DFT results

In the lab, In (I4/mmm) at ambient pressure shows an electron–phonon coupling constant of 0.69 (by McMillan's formula, inverted McMillan formula from Tc and the Debye temperature). In the lab, In (body-centred tetragonal, I4/mmm) at ambient pressure shows a resistivity of 8.3 μΩ cm (in the basal plane, 273 K). In the lab, In (tetragonal, I4/mmm) at ambient pressure shows a resistivity of 8 μΩ cm (single crystal, along c, 298 K). At the r2SCAN level, tetragonal In [#139] (under an applied pressure of 0.5 GPa) shows a resistivity from phonons at 300 K (in the basal plane) of 9.371 μΩ cm, a resistivity from phonons at 300 K (along c) of 9.888 μΩ cm, an electron-phonon coupling constant λ of 1.158 and an electrons' mean free path at 300 K of 7.808 nm. At the PBEsol level, hexagonal NbRh [#194] shows a resistivity from phonons at 300 K (in the basal plane) of 32.65 μΩ cm, a resistivity from phonons at 300 K (along c) of 25.90 μΩ cm, an electron-phonon coupling constant λ of 0.955 and an electrons' mean free path at 300 K of 3.080 nm. Experiment gives Ti (P63/mmc) an electron–phonon coupling constant of 0.38 (by McMillan's formula, from Tc and Debye temperature, mu* = 0.13). Experiment gives Ti (hexagonal, P63/mmc) a resistivity of 48 μΩ cm (single crystal, along c, 298 K). Experiment gives Ti (α, hexagonal close-packed, P63/mmc) a resistivity of 45.35 μΩ cm (single crystal, in the basal plane, 298 K). At the PBEsol level, hexagonal Ti [#191] shows a resistivity from phonons at 300 K (in the basal plane) of 50.94 μΩ cm, a resistivity from phonons at 300 K (along c) of 50.21 μΩ cm, an electron-phonon coupling constant λ of 0.471 and an electrons' mean free path at 300 K of 3.213 nm. According to r2SCAN, trigonal HfNbCN [#156] has a resistivity from phonons at 300 K (in the basal plane) of 32.65 μΩ cm, a resistivity from phonons at 300 K (along c) of 18.16 μΩ cm, an electron-phonon coupling constant λ of 0.291 and an electrons' mean free path at 300 K of 15.01 nm. According to r2SCAN, tetragonal RuIr [#123] has a resistivity from phonons at 300 K (in the basal plane) of 6.571 μΩ cm, a resistivity from phonons at 300 K (along c) of 6.519 μΩ cm, an electron-phonon coupling constant λ of 0.542 and an electrons' mean free path at 300 K of 6.636 nm. Measurements on Mo (bcc, Im-3m) find an electron–phonon coupling constant of 0.41 (by McMillan's formula, Coulomb pseudopotential taken as 0.13). Measurements on unstrained Mo (Im-3m) find a resistivity of 5.2 μΩ cm (293 K) and a resistivity of 5.6 μΩ cm (bulk). According to PBEsol, Mo ((001) in-plane biaxial strain of -0.8%) has a resistivity from phonons at 300 K (in the basal plane) of 5.114 μΩ cm, a resistivity from phonons at 300 K (along c) of 5.150 μΩ cm, an electron-phonon coupling constant λ of 0.428 and an electrons' mean free path at 300 K of 12.88 nm. At the r2SCAN level, α-NiS [P63/mmc] (at 10 GPa) shows a resistivity from phonons at 300 K (in the basal plane) of 44.93 μΩ cm, a resistivity from phonons at 300 K (along c) of 23.14 μΩ cm, an electron-phonon coupling constant λ of 0.598 and an electrons' mean free path at 300 K of 3.705 nm. Experiment gives unstrained Al (Fm-3m) a resistivity of 2.655 μΩ cm (293 K, 99.96% pure), a resistivity of 2.65 μΩ cm (293 K) and an electron–phonon coupling constant of 0.42 (inversion of superconducting tunnelling spectra). According to PBEsol, Al [Fm-3m] (+1% uniaxial strain along [001]) has a resistivity from phonons at 300 K (in the basal plane) of 2.390 μΩ cm, a resistivity from phonons at 300 K (along c) of 2.359 μΩ cm, an electron-phonon coupling constant λ of 0.416 and an electrons' mean free path at 300 K of 22.65 nm. At the r2SCAN level, TiTaN2 [P-6m2] (on the lattice of HfTaN2) (remark: doubtful: the k-mesh, or the interpolation on it, may be too coarse) shows a resistivity from phonons at 300 K (in the basal plane) of 117.4 μΩ cm, a resistivity from phonons at 300 K (along c) of 46.74 μΩ cm, an electron-phonon coupling constant λ of 1.146 and an electrons' mean free path at 300 K of 2.153 nm. According to PBEsol, hexagonal Ti₂InN [#194] has a resistivity from phonons at 300 K (in the basal plane) of 32.09 μΩ cm, a resistivity from phonons at 300 K (along c) of 32.62 μΩ cm, an electron-phonon coupling constant λ of 0.419 and an electrons' mean free path at 300 K of 7.792 nm. According to PBEsol, rhombohedral VNbCN [#160] has a resistivity from phonons at 300 K (in the basal plane) of 44.62 μΩ cm, a resistivity from phonons at 300 K (along c) of 76.58 μΩ cm, an electron-phonon coupling constant λ of 1.043 and an electrons' mean free path at 300 K of 1.886 nm. When unstrained RuAl (Pm-3m) is measured, the resistivity is 14.3 μΩ cm (polycrystal, 300 K, van der Pauw). According to PBEsol, B2 RuAl [Pm-3m] (-2.25% biaxial strain in the (111) plane) has a resistivity from phonons at 300 K (in the basal plane) of 6.246 μΩ cm, a resistivity from phonons at 300 K (along c) of 6.548 μΩ cm, an electron-phonon coupling constant λ of 0.362 and an electrons' mean free path at 300 K of 9.209 nm. According to PBEsol, hexagonal BaAlSi [#187] (remark: doubtful) has a resistivity from phonons at 300 K (in the basal plane) of 55.58 μΩ cm, a resistivity from phonons at 300 K (along c) of 202.2 μΩ cm and an electron-phonon coupling constant λ of 0.766. According to r2SCAN, trigonal TiNbB [#156] (using the TiNbC cell parameters) has a resistivity from phonons at 300 K (in the basal plane) of 25.29 μΩ cm, a resistivity from phonons at 300 K (along c) of 91.90 μΩ cm, an electron-phonon coupling constant λ of 0.362 and an electrons' mean free path at 300 K of 4.144 nm. In the lab, MgB2 (P6/mmm) shows a resistivity of 9.6 μΩ cm (polycrystal, 300 K), a resistivity of 10 μΩ cm (AlB2 type, 300 K, clean sample) and an electron–phonon coupling constant of 0.9 (by McMillan's formula, from measured Tc and average phonon energy, mu* = 0.1 assumed). At the PBEsol level, hexagonal MgB₂ (remark: doubtful) shows a resistivity from phonons at 300 K (in the basal plane) of 6.005 μΩ cm, a resistivity from phonons at 300 K (along c) of 5.629 μΩ cm and an electron-phonon coupling constant λ of 0.599. At the PBEsol level, tetragonal NbW [#123] ((3,3) superlattice) shows a resistivity from phonons at 300 K (in the basal plane) of 5.721 μΩ cm, a resistivity from phonons at 300 K (along c) of 8.964 μΩ cm, an electron-phonon coupling constant λ of 0.293 and an electrons' mean free path at 300 K of 12.91 nm.